CoF3 [Pm-3m] by PBEsol -> volume 13.2 Å³ per atom [expt.: CoF3 (R-3c): volume = 12.09 Å³/atom (diffraction)]
VCuZn3 [C2/m] by r2SCAN -> volume 13.4 Å³ per atom
MgAm2(BO3)2 [C2/m] by r2SCAN -> volume 11.4 Å³ per atom
molybdenum diphosphide [Cmc2$_1$, No. 36], ε_[100] = -0.75%, uniaxial by PBEsol -> volume 14.3 Å³ per atom
Al1 Cu1 Ga4 Te8 [P-42m, No. 111], ε_[001] = -3%, uniaxial by HSE06 -> volume 30.0 Å³ per atom
F6 Li1 Mn2 [C2, No. 5] by r²SCAN+U -> volume 12.0 Å³ per atom
La11Cu4Zn9 [Cmmm] by r2SCAN -> volume 24.4 Å³ per atom
Y4Mg5Sn6 [Cmc21] by r2SCAN -> volume 26.3 Å³ per atom